DFT results

When Cr3 Rh3 S8 [P1̄, no. 2] is calculated with r²SCAN, the atomic volume is 16.4 Å^3/atom.
When Cl9 Cu1 K3 Mg2 [C2/m, no. 12] is calculated with r²SCAN, the atomic volume is 24.0 Å^3/atom.
We ran r²SCAN on Na3 Tl5 [I4/mmm, no. 139] and found that its atomic volume is 27.7 Å^3/atom.
We ran r²SCAN on Au1 Na5 P2 [P6₃/mmc, no. 194] and found that its atomic volume is 23.3 Å^3/atom.
When KSbSe2 [P-1] is calculated with r2SCAN+rVV10, the atomic volume is 30.2 Å^3/atom. When it is measured, the volume is 30.48 Å³/atom (diffraction).
When Pb1 Si3 Te4 [Pm3̄m, no. 221] is calculated with r2SCAN+rVV10, the atomic volume is 27.1 Å^3/atom.
We ran r2SCAN+U+rVV10 on Mg4Co8Si16O39(CN)F9 [P1] and found that its atomic volume is 13.8 Å^3/atom.
When Gd4OsBr4 [C2/c] is calculated with r2SCAN+rVV10, the atomic volume is 29.0 Å^3/atom.
We ran MACE-MPA-0 (machine-learned potential) on Cd1 Cu4 O6 Sr1 [Pmm2, no. 25] (under biaxial strain of +3.6% in the (001) plane) and found that its atomic volume is 13.5 Å^3/atom.
When Ca3 Ga2 Pd3 [Cmcm, no. 63] is calculated with r²SCAN, the atomic volume is 21.4 Å^3/atom.
We ran r²SCAN on C1 Co2 Si1 Y1 [Cmcm, no. 63] and found that its atomic volume is 12.9 Å^3/atom.
When Ge1 Sb1 Zr1 [P4/nmm, no. 129] is calculated with r2SCAN+SOC, the atomic volume is 21.2 Å^3/atom.
When Be2 Cu1 Ga1 Te4 [I4̄, no. 82] is calculated with r2SCAN+rVV10, the atomic volume is 24.5 Å^3/atom.
When La2 N4 V1 W1 [Pmma, no. 51] (2/2 superlattice) is calculated with HISS, the atomic volume is 13.7 Å^3/atom.
When beta-TiBr3 [P63/mcm] is calculated with r2SCAN+U+rVV10, the atomic volume is 29.0 Å^3/atom. Measurements on TiBr3 (R-3) find a volume of 28.21 Å³/atom (diffraction).
We ran r²SCAN on Al4 P3 Sb2 Sc1 [P1, no. 1] and found that its atomic volume is 24.7 Å^3/atom.